Zr4InC2Sb (space group P-6m2, No. 187); r²SCAN; plasma energy ħω_p: 4.14 eV; rms band velocity at the Fermi level: 5.91 ×10⁵ m/s; electrical resistivity times electron MFP: 17.1 ×10⁻¹⁶ Ω m²; minimum plasma frequency: 2.25 eV; plasma frequency along the direction where it is highest: 4.82 eV; ρλ along the most favorable axis: 12.8 ×10⁻¹⁶ Ω m²
Pt3In/SiGe (110) Schottky junction; r²SCAN; specific interfacial energy: -1.30 J/m2
Li2Sn2Se3 (space group C2/m, No. 12); HSE06; calculated band gap: 0.45 eV
CdGa2O4 (space group P-42m, No. 111), (001)-plane biaxial strain: +1.2%; r²SCAN; wavenumber of the lowest-lying optical phonon at the Brillouin zone centre (negative if imaginary): 89.12 cm⁻¹; ε_∞ (isotropic average): 3.576; isotropically averaged refractive index n(λ → ∞): 1.891
CdGeP2 (space group P-4m2, No. 115), lattice parameters set to ZnGeP2 values; HSE06; calculated lowest direct band-gap energy E_dir: 0.796 eV; vs expt.: unstrained CdGeP2 (I-42d): band gap = 1.72 eV
LaMnCoC2 (space group I-4m2, No. 119); r²SCAN; site-averaged Mn spin moment (incl. induced contributions): 1.65 Bohr magnetons; site-averaged Co spin moment (incl. induced contributions): 0.27 Bohr magnetons
Tl5USe5 (space group C2/m, No. 12); r²SCAN+rVV10; mean Tl Bader volume: 33.3 Å³; mean U Bader volume: 20.5 Å³; mean Se Bader volume: 32.1 Å³
ZrB12 (space group Fm-3m, No. 225); r²SCAN; plasma energy ħω_p: 6.67 eV; rms band velocity at the Fermi level: 11.9 ×10⁵ m/s; electrical resistivity times electron MFP: 13.1 ×10⁻¹⁶ Ω m²; vs expt.: plasma energy = 5.5 eV (25 K, fit to reflectivity and ellipsometry)
MgTi5Ir6 (space group Immm, No. 71); r²SCAN; mean Mg Bader volume: 4.9 Å³; mean Ti Bader volume: 8.8 Å³; mean Ir Bader volume: 21.6 Å³
Nb2V3W (space group R-3m, No. 166); r²SCAN; absorption cross section per unit volume of a small sphere in water from 400 to 700 nm: 9.6 μm²/μm³; absorption cross section per unit volume of a small sphere in water from 700 to 1350 nm: 2.8 μm²/μm³
BaCaAg2As2 (space group P-3m1), +1% biaxial strain in the (11-20) plane; revPBE0+SOC; calculated band gap: 0.97 eV
Ag2ZnGeTe4 (space group I-4, No. 82); HSE06; calculated band gap: 0.90 eV